Calculated properties

At the DFT-PBEsol level, orthorhombic Al3BP4 (space group Amm2) shows a volume of 18 Å³/atom.

At the r2SCAN+rVV10 level, tetragonal RhK2Br2Cl4 (space group I4/mmm) shows a volume of 26 Å³/atom.

According to PET-OMat-S (machine-learned potential), orthorhombic PtY2P (space group Amm2) has a volume of 22 Å³/atom.

According to SG4, tetragonal La5As4Sb (space group I4/mmm) has a volume of 29 Å³/atom.

According to DFT-r2SCAN, monoclinic Ga2TlKS4 (space group C2/c) has a volume of 25 Å³/atom.

According to DFT-PBEsol, FrLuTe2 (space group P63/mmc) has a volume of 37 Å³/atom.

At the r2SCAN+U level, monoclinic Ga2CoGeO6 (space group C2/c) shows a volume of 11 Å³/atom.

At the PET-OMat-S (machine-learned potential) level, Mg2YSiGe (space group Cmme) (2 + 2 superlattice) shows a volume of 21 Å³/atom.

At the DFT-PBEsol level, Zr5Sb4 (space group P63/mcm) (-1% biaxial strain in the (11-20) plane) shows a volume of 21 Å³/atom.

According to DFT-r2SCAN, trigonal Al5O3N3 (space group P31m) has a volume of 11 Å³/atom.

At the DFT-r2SCAN level, monoclinic Ir2Ca2P (space group C2/c) shows a volume of 20 Å³/atom.

According to r2SCAN+SOC, orthorhombic Pb5SnSi2 (space group Amm2) has a volume of 35 Å³/atom.

According to DFT-PBEsol, orthorhombic Al2In6Sb5PAs2 (space group Imm2) has a volume of 30 Å³/atom.

Measurements on LiH2OCl (Cmcm) find a volume of 11.26 Å³/atom (173 K, diffraction). At the TM level, orthorhombic LiH2OCl (space group Pmma) shows a volume of 11 Å³/atom.

According to DFT-r2SCAN, Fe8PtNi (space group P3m1) has a volume of 13 Å³/atom.

At the DFT-HSE06 level, monoclinic Rh5Zr (space group P2/m) shows a volume of 15 Å³/atom.

According to PET-OMat-S (machine-learned potential), tetragonal La5PSb4 (space group I4/mmm) (+1.2% biaxial strain parallel to (001)) has a volume of 34 Å³/atom.

At the DFT-HSE06 level, monoclinic AlAgMgTe3 (space group Cm) shows a volume of 32 Å³/atom.

Measurements on Er2Ge2O7 (P41212) find a volume of 12.88 Å³/atom (diffraction). At the DFT-HSE06 level, cubic Er2Ge2O7 shows a volume of 11 Å³/atom.

At the DFT-r2SCAN level, rhombohedral BiGa4Sb3S8 (space group R-3m) shows a volume of 23 Å³/atom.

At the r2SCANh level, chalcopyrite SnCdAs2 (space group I-42d) shows a volume of 28 Å³/atom.

According to r2SCAN+rVV10, monoclinic SnCuAgTe3 (space group P21/m) has a volume of 26 Å³/atom.

At the SCAN0 level, hexagonal SiSn (space group P-6m2) (0.5 GPa) (remark: doubtful: the cell may not be fully relaxed) shows a volume of 26 Å³/atom.

According to DFT-r2SCAN, a randomly substituted solid solution of Sc0.25Dy0.75AlO3 (space group Pnma) has a volume of 10 Å³/atom.